First-principles data

compound & space group & system & expt. & method & remark & result \\
\hline
LaPd2Ag & Pmmn & - & - & DFT (r2SCAN) & - & reflectance dip wavelength 470 nm; dip reflectivity R$_{dip}$ 42 % \\
M'-TaYO$_{4}$ & #13 & - & a = 5.109, c = 5.296 Å (powder, synchrotron X-ray diffraction, on the paper's own axes) & DFT (r2SCAN) & - & a-axis lattice constant 5.116 Å; unit-cell edge length b 5.459 Å; unit-cell parameter c 5.305 Å \\
Ba2Ni3Si5 & Ibam & - & - & DFT (r2SCAN) & - & reflectance dip wavelength 440 nm; dip reflectivity R$_{dip}$ 39 % \\
GaP/GaAs on GaAs0.875P0.125(001) & - & - & - & HSE06 + SOC & - & conduction band offset ΔE$_{c}$ (positive if lower in GaP) -0.00523 eV; valence band offset ΔE$_{v}$ (positive if lower in GaAs) -0.340 eV; calculated E$_{g}$(GaP) 1.68 eV; calculated E$_{g}$(GaAs) 1.34 eV \\
Mg$_{2}$CaBaSr$_{2}$P$_{2}$As$_{2}$ & #8 & - & - & DFT (PBEsol) & - & formation energy -1.1 eV atom⁻¹ \\
MgNi2Ga & Fm-3m & - & - & hybrid DFT (HSE06) & - & electronic density of states near the Fermi level (within about 0.2 eV) 0.428 states/eV per atom; average Fermi velocity 7.645 10⁵ m/s; C$_{11}$ 131.3 GPa; C$_{12}$ 131.6 GPa; C$_{44}$ 86.47 GPa \\
BiNbHf & #12 & - & - & DFT (r2SCAN) & - & volume-normalized absorption cross section of a small nanosphere in water (400–700 nm) 11 μm²/μm³; volume-normalized absorption cross section of a small nanosphere in water (700–1350 nm) 4.4 μm²/μm³ \\
Nd$_{2}$(C$_{2}$H$_{10}$N$_{2}$)(SO$_{4}$)$_{4}$ & #2 & (01-1) surface plane & - & band alignment in G0W0 (on r2SCAN's bands) & 4f levels left out & G0W0 ionization potential of the most stable surface 10.02 eV; depth of the G0W0 conduction band minimum below the vacuum level at the most stable surface 0.44 eV \\
AgPdO$_{5}$P & #2 & - & - & DFT (r2SCAN) & - & electron occupation of the 2p subshell per oxygen atom 4.9; occupied O 2p band center relative to the valence band maximum -4.16 eV \\
Cd5Sn3 & P4/mmm & - & - & MS2 & - & electronic density of states near the Fermi level (within about 0.2 eV) 0.390 states/eV per atom \\
Tl4InI5 & I4/m & - & - & r2SCAN+rVV10 & - & V/N 42 A^3/atom \\
Mg$_{3}$Se$_{2}$S & #9 & nitrogen at the sulfur position (NS) & - & r2SCAN+rVV10 with HSE06 band edges & further charges may be stable & number of unpaired electrons in the 0 charge state 1; number of unpaired electrons in the -1 charge state 0.00 \\
Cd$_{4}$MgO$_{5}$ & #82 & uniaxial ε_[001] = -2.25%, ε$_{⊥}$ = 0 & - & MACE-MPA-0 (machine-learned potential) & - & frequency of the lowest Γ-point optical mode (negative values denote imaginary frequencies) 78.12 cm⁻¹ \\
bismuthinite (Bi2S3) & Pnma & S migration by the vacancy mechanism, charge: -2, path: the easiest that leads in all three directions & - & r2SCAN+rVV10 on a learned potential's paths & - & E$_{m}$ (3D) 0.74 eV \\
rhombohedral AlLaO$_{3}$ & #167 & magnesium at the aluminum position paired with an aluminum-site vacancy (MgAl–VAl) & - & hybrid DFT (HSE06) & the host may rearrange around Mg_Al–v_Al(0); the host may rearrange around v_Al(+1); a level of Mg_Al–v_Al may be missing & E$_{bind}$ (energy cost of separating the pair) for Mg$_\text{Al}^{1-}$ + V$_\text{Al}^{1+}$ → (Mg$_\text{Al}$–V$_\text{Al}$)$^{0}$ 1.14 eV \\
orthorhombic SiAs$_{2}$ & #55 & interstitial nitrogen atom (N$_\text{i}$) & - & the study of a defect in DD-RSH-CAM (with r2SCAN+rVV10's lattice and size correction) & - & donor ionisation energy E$_{C}$ − E$_{D}$ calculated with DD-RSH-CAM 1.52 eV; DD-RSH-CAM acceptor ionisation energy of the defect, measured from the valence band edge 0.92 eV; deepest defect level from the nearest band edge (DD-RSH-CAM) 0.67 eV \\